Computed values

| Crystal | Space group | Case | Functional | Remark | Calculated band gap E_g [eV] | observed |
|---|---|---|---|---|---|---|
| MnAlSn | P4/nmm | spins up-up-down-down | HSE06 hybrid DFT | - | 0.00 | - |
| Cd2ZnSe3 | Cmc21 | - | r2SCAN meta-GGA | - | 1.24 | Cd2ZnSe3 (alloy, P63mc): band gap 1.99 eV (295 K, photoluminescence) |
| Hg2SiGeP4 | I-4 | - | SCAN0 | - | 2.38 | - |
| PdIn₂ | No. 225 | - | HSE06 hybrid DFT | - | 0.00 | - |
| Ho₂NiSi | No. 38 | - | r2SCAN meta-GGA | 4f levels left out | 0.00 | - |
| BiCdSe₂I | No. 12 | - | HSE06 hybrid DFT | - | 2.03 | - |
| CaGeN₂ | No. 166 | - | HSE06 hybrid DFT | - | 3.16 | - |
| K₂SrNpTe₄ | No. 10 | - | HSE06 hybrid DFT | - | 1.06 | - |
| Bi₅GaF₆ | No. 155 | - | HSE06 hybrid DFT | - | 1.50 | - |
| RuSeS | P213 | - | r2SCAN meta-GGA | - | 0.65 | - |
| ZrSb₂ | No. 140 | - | r2SCAN meta-GGA | - | 0.00 | - |
| In3AlAs4 | Amm2 | - | r2SCAN+D4 | - | 0.57 | - |